Computed values

We ran HSE06 on Sc on the Hf site paired with Ti on the Hf site in hafnium oxide in Pca21, #29 and found that its metastable transition level above valence band (-4/-5) is 6.07 eV and its metastable transition level below conduction band (-4/-5) is 0.02 eV.
We ran r²SCAN+rVV10 on TlBa2InI6 in R3 and found that its mean Bader basin volume (Tl) is 34.2 Å³, its mean Bader basin volume (Ba) is 30.2 Å³, its mean Bader basin volume (In) is 33.1 Å³ and its mean Bader basin volume (I) is 57.1 Å³.
We ran r²SCAN+D3(BJ)-ATM on CuAu-ordered silver indium selenide and found that its volume is 27.7 Å³ per atom. In experiments on AgInSe2 (I-42d), the volume is 27.00 Å³/atom (diffraction).
We ran r2SCAN on ordered Ba0.375Sr0.625 in Cmmm, #65 and found that its elastic constant (C44) is 10.3 GPa, its elastic constant (C55) is 11.1 GPa and its elastic constant (C66) is 9.6 GPa.
When the (0001) surface of IrRu3 in P63/mmc, #194 is calculated with RPBE (remark: on (0001), O next to Ru, H to Ir), the barrier to splitting gaseous H2O in RPBE is 0.62 eV, the barrier to splitting adsorbed H2O in RPBE is 0.80 eV, the transition-state energy for splitting H2O in RPBE is 0.62 eV and the energy of H2O's fragments side by side in RPBE is -0.50 eV.
We ran r2SCAN on In7Ir2Zr in I4/mmm, #139 and found that its interband ε2 (3 eV) is 14 and its interband ε2 (5 eV) is 9.0.
When PdBa2O2F2 in I4/mmm, #139 is calculated with HSE06, the electron mass in the lightest direction is 0.15 m_e, the electron density of states mass is 0.92 m_e, the effective density of conduction states at 300 K is 2.2e+19 per cm³, the hole mass is 2.1 m_e, the hole mass in the lightest direction is 1.4 m_e and the hole density of states mass is 7.6 m_e.
We ran r²SCAN+U on Ni3Nb(PO4)4 in Pm and found that its magnetisation is 0.21 T and its spin polarisation at Fermi level is 100 %.